formula; space group; system; expt.; functional; remark; result
CaIrO3-type F₃NaZn; -; -; -; AM05+U; -; "calculated max. energy gap near EF 5.332 eV; calculated energy separation between the highest filled and lowest empty states 5.332 eV"
Mg₂SSe₄Zn₃; Imm2; Be substituting for Mg (next to 4 Se), 1-in-10 replacement; -; DD-RSH-CAM; -; "calculated max. energy gap near EF 3.491 eV; calculated energy separation between the highest filled and lowest empty states 3.491 eV"
CuBSSe; I212121; neutral Cu vacancy, 32-atom cell; -; DFT (LDA); -; "calculated max. energy gap near EF 1.706 eV; calculated energy separation between the highest filled and lowest empty states 0.000 eV"
trirutile-type NiO₆Ta₂; -; vanadium substituting for Ta, 1-in-8 replacement; -; RS-DDH; -; "calculated max. energy gap near EF 3.021 eV; calculated energy separation between the highest filled and lowest empty states 3.021 eV; total spin magnetic moment of the cell 8 Bohr magnetons; maximum site-projected spin moment 1.729 Bohr magnetons"
Cu₂Se₄SnZn; I4̄2m; -; Cu2Se4SnZn (kesterite, I-4): band gap = 1.05 eV (300 K, direct); HSE12; doubtful; calculated max. energy gap near EF 0.962 eV
AuO₈RbS₂; P1̄; neutral O vacancy (site 2 of 4), 36 atoms per supercell; -; DFT-HSE06; -; "calculated max. energy gap near EF 3.433 eV; calculated energy separation between the highest filled and lowest empty states 3.433 eV"
trigonal GeSb₄Te₇; -; Ru substituting for Ge, 1-in-4 replacement; GeSb4Te7 (amorphous): optical gap = 0.5 eV (film, optical transmission); r²SCANh; -; "calculated max. energy gap near EF 0.503 eV; calculated energy separation between the highest filled and lowest empty states 0.503 eV"
CdTe₈Zn₇; Cm; -; -; DFT-r2SCAN; -; "calculated max. energy gap near EF 1.470 eV; calculated energy separation between the highest filled and lowest empty states 1.470 eV"
C₃Mg₂; P2₁/c; Cl substituting for C (2-fold site), 1-in-18 replacement; -; HSEsol; -; "calculated max. energy gap near EF 1.097 eV; calculated energy separation between the highest filled and lowest empty states 1.097 eV; total spin magnetic moment of the cell 1 Bohr magnetons; maximum site-projected spin moment 0.171 Bohr magnetons"
Mg4Zn4S5Se3; P3m1; neutral Se vacancy (site 3 of 3), 48-atom cell; -; RS-DDH; -; "calculated max. energy gap near EF 2.750 eV; calculated energy separation between the highest filled and lowest empty states 2.750 eV"
FeB2O4; C2/c; Al substituting for Fe, 1 in 4; -; r²SCAN0; not the ground state; "calculated max. energy gap near EF 3.243 eV; calculated energy separation between the highest filled and lowest empty states 3.243 eV; total spin magnetic moment of the cell 11 Bohr magnetons; maximum site-projected spin moment 3.429 Bohr magnetons"
alpha-BeO; -; Sb substituting for Be, 1-in-24 replacement; undoped BeO (P63mc): band gap = 10.6 eV; DFT-HSE06; -; "calculated max. energy gap near EF 2.423 eV; calculated energy separation between the highest filled and lowest empty states 0.680 eV; total spin magnetic moment of the cell 1 Bohr magnetons; maximum site-projected spin moment 0.503 Bohr magnetons"
H₆LiNa₂Rh; P3̄m1; -; -; DFT-r2SCAN; -; "calculated max. energy gap near EF 3.321 eV; calculated energy separation between the highest filled and lowest empty states 3.321 eV"
CN₄Si₂; Pc; Pd substituting for Si, 1-in-8 replacement; -; SCAN; -; "calculated max. energy gap near EF 2.515 eV; calculated energy separation between the highest filled and lowest empty states 0.551 eV"
In4GaP5; I-4; Al substituting for In, 6.25% Al; undoped Ga0.2In0.8P (alloy, F-43m): band gap = 1.54 eV (single crystal, 300 K, direct, absorption); DFT-r2SCAN; -; "calculated max. energy gap near EF 1.351 eV; calculated energy separation between the highest filled and lowest empty states 1.351 eV"
CdMgS₂; P3m1; neutral Cd vacancy (site 2 of 2), 32 atoms per supercell; -; DFT-PBEsol; -; "calculated max. energy gap near EF 1.927 eV; calculated energy separation between the highest filled and lowest empty states 0.000 eV"
CaCu₃O₄; Cmmm; Y substituting for Ca, 1-in-4 replacement; -; r²SCAN+D3(BJ); doubtful: the moment doesn't fit the electron count, so bands are partly filled on this k-mesh; "calculated max. energy gap near EF 0.230 eV; calculated energy separation between the highest filled and lowest empty states 0.000 eV"
wurtzite MgSe; P63mc; -; MgSe (zincblende, F-43m): band gap = 4.0 eV; DFT-HSE06; -; "calculated max. energy gap near EF 3.676 eV; calculated energy separation between the highest filled and lowest empty states 3.676 eV"
enargite-type Cu₃PS₄; -; Fe substituting for P, 1-in-4 replacement; -; DD-RSH-CAM; -; "calculated max. energy gap near EF 1.606 eV; calculated energy separation between the highest filled and lowest empty states 0.000 eV; total spin magnetic moment of the cell 3 Bohr magnetons; maximum site-projected spin moment 4.041 Bohr magnetons"
Br₅Pb₂Rb; Fmmm; Ga substituting for Pb, 1-in-8 replacement; undoped Br5Pb2Rb (tetragonal layered, I4/mcm): optical gap = 3.51 eV (powder, optical absorption spectroscopy); DFT-PBEsol; -; "calculated max. energy gap near EF 1.808 eV; calculated energy separation between the highest filled and lowest empty states 0.373 eV"
Ga₁₁GeS₆Se₆; P3; two widely spaced dopants; -; TPSSh; -; "calculated max. energy gap near EF 1.116 eV; calculated energy separation between the highest filled and lowest empty states 1.116 eV"
Al₂GeMgN₄; Pm; neutral native Ge interstitial, 32 atoms per supercell; -; DD-PBE0; -; "calculated max. energy gap near EF 2.701 eV; calculated energy separation between the highest filled and lowest empty states 2.701 eV"
Sc4In2Al2ON7; Cm; middle pair; -; vdW-DF-cx; -; "calculated max. energy gap near EF 1.026 eV; calculated energy separation between the highest filled and lowest empty states 0.000 eV"
Ge₂N₄Zr; R3m; Fe substituting for Ge (3-fold site), 1-in-8 replacement; -; TPSS; -; "calculated max. energy gap near EF 0.220 eV; calculated energy separation between the highest filled and lowest empty states 0.000 eV"
rhombohedral I₃Sb; -; Te substituting for I, 1-in-24 replacement; undoped I3Sb (R-3): band gap = 2.3 eV; r²SCAN+D3(BJ); -; "calculated max. energy gap near EF 1.773 eV; calculated energy separation between the highest filled and lowest empty states 0.330 eV"
CdHg3Te4; R3m; Li substituting for Hg (site 2 of 3), 1 in 12; -; DFT-HSE06; -; "calculated max. energy gap near EF 0.451 eV; calculated energy separation between the highest filled and lowest empty states 0.000 eV"
Ga6Al2AsSb7; Cm; -; -; OFR2; -; "calculated max. energy gap near EF 0.289 eV; calculated energy separation between the highest filled and lowest empty states 0.289 eV"
Al₄O₁₁Y₄; Pm; Zr substituting for Y (site 1 of 4), 1-in-8 replacement; -; DFT-PBEsol; -; "calculated max. energy gap near EF 2.245 eV; calculated energy separation between the highest filled and lowest empty states 0.386 eV"
chalcopyrite As₂MgSi; I4̄2d; Se substituting for Si, 1-in-8 replacement; undoped As2MgSi (I-42d): band gap = 1.83 eV; DFT-PBEsol; -; "calculated max. energy gap near EF 0.353 eV; calculated energy separation between the highest filled and lowest empty states 0.353 eV"
elpasolite Cs2NaLaCl6; Fm-3m; Br substituting for Cl, 1 in 18; -; DFT-r2SCAN; -; "calculated max. energy gap near EF 5.224 eV; calculated energy separation between the highest filled and lowest empty states 5.224 eV"
BeCd4Te5; Cm; Se substituting for Te (next to 1 Be), 1 in 15; -; DD-r²SCANH+SOC; -; "calculated max. energy gap near EF 1.831 eV; calculated energy separation between the highest filled and lowest empty states 1.831 eV"
K2NiF4-type Ca₂O₄Si; -; -; -; GW (G0W0 from r²SCAN); -; "calculated max. energy gap near EF 6.982 eV; calculated energy separation between the highest filled and lowest empty states 6.982 eV"